* hexagonal close-packed Li: r2SCAN meta-GGA mean atomic volume 21 Å³/atom [experiment: volume 21.34 Å³/atom (78 K, diffraction)]
* KTiHF6 (space group P1): r2SCAN meta-GGA average K Bader charge 0.93 e, average Ti Bader charge 2.52 e, average H Bader charge 0.75 e, average F Bader charge -0.70 e
* tetragonal PdRuZr6 (space group No. 139): r2SCAN meta-GGA lightness in the CIE L*a*b* color space 82, a* coordinate in CIELAB color space 1, CIELAB yellow-blue coordinate b* 8, C* 8
* NaBa3US6 (space group R-3c): r2SCAN+rVV10 Ba NQCC (absolute value) 35.3 MHz, Ba NQR frequency ν_NQR (highest line) 19.1 MHz, electric field gradient V_zz at S -0.85 ×10²¹ V/m², asymmetry parameter of the electric field gradient at S 0.95, S NQCC (absolute value) 1.42 MHz, S NQR frequency ν_NQR (highest line) 0.813 MHz
* KCrTeO6 (space group P312): r2SCAN meta-GGA mean atomic volume 15 Å³/atom
* amorphous In70W16Zn14 oxide: r2SCAN meta-GGA (remark: a learned potential made the glass) static relative permittivity ε_r 17.028
* monoclinic Al4CuRu (space group No. 12), +1.5% strain applied along the [100] axis: r2SCAN meta-GGA d_max from Cu to its first coordination shell 3.153 angstrom, average strain perpendicular to the loading direction -0.512 %
* orthorhombic I3InV (space group No. 62): r2SCAN+U+rVV10 bulk modulus K 27 GPa
* Cs5SbO (space group Immm): r2SCAN+rVV10 electron effective mass m* 0.26 m0
* orthorhombic GaLaSe3 (space group No. 62): r2SCAN meta-GGA bulk modulus K 69 GPa
* ScRh2Ga (space group P4/mmm): r2SCAN meta-GGA 3d-projected electron count per Sc site in the occupied bands 1.8, normalized first moment of the occupied Sc 3d projected density of states about E_F -3.08 eV, 4d-projected electron count per Rh site in the occupied bands 8.4, normalized first moment of the occupied Rh 4d projected density of states about E_F -2.85 eV, 4s-projected electron count per Ga site in the occupied bands 1.1, normalized first moment of the occupied Ga 4s projected density of states about E_F -7.61 eV
* orthorhombic Al4InSb5 (space group No. 44), Co_In, growth conditions giving the lowest defect formation energy: r2SCAN+rVV10 with HSE06 band edges E_form at the VBM (q = 0) 2.20 eV, E_form at the VBM (q = -1) 2.23 eV, E_form at the VBM (q = -2) 3.58 eV, E_form at the VBM (q = -3) 5.89 eV
* Rb3Ce3ZrS8 (space group R-3m): r2SCAN+rVV10 shifted to the HSE06 gap ordinary index n_o at 589 nm (E ⊥ c) 2.17, c-axis refractive index at 589 nm 1.99
* hexagonal Al3RuZr2 (space group No. 194): r2SCAN meta-GGA spontaneous magnetization 0.058 T, Fermi-level spin polarization 46 %
* CdTe1−xSex (x = 0.114) (space group No. 216), random solid solution: r2SCAN+rVV10 ΔE_mix 4.0 meV atom⁻¹, regular-solution coefficient of the mixing energy 0.078 eV per shared site, calculated density 5.75 g/cm³, relative volume deviation from Vegard's law -0.2 %
* tetragonal In2Mg3Sn (space group No. 123): r2SCAN meta-GGA N(E_F) with SOC 0.36 per eV per atom